Simulation summary

WMoS4 (space group #8), sheet, 1 layer thick
functional: HSE06@PBE
theoretical minimum direct band gap: 2.374 eV
lab value: bulk Mo0.5W0.5S2 (alloy, 2H, P63/mmc): smallest direct gap = 1.94 eV (80 K, reflectance spectroscopy)

cubic InP (space group #216), -1.5% equibiaxial strain in (001)
functional: DFT-LDA
theoretical minimum direct band gap: 0.447 eV
lab value: unstrained InP (F-43m): band gap = 1.35 eV (300 K)

hexagonal La2O3 (space group P-3m1)
functional: HSE06@PBE
theoretical minimum direct band gap: 5.891 eV
lab value: La2O3 (C-form, Ia-3): optical gap = 5.6 eV (film, onset of strong absorption, UV absorption edge)

CaMoO4 (space group #141)
functional: GGA-PBEsol
theoretical minimum direct band gap: 3.746 eV
lab value: CaMoO4 (tetragonal scheelite, I41/a): band gap = 3.79 eV (powder, UV-vis diffuse reflectance)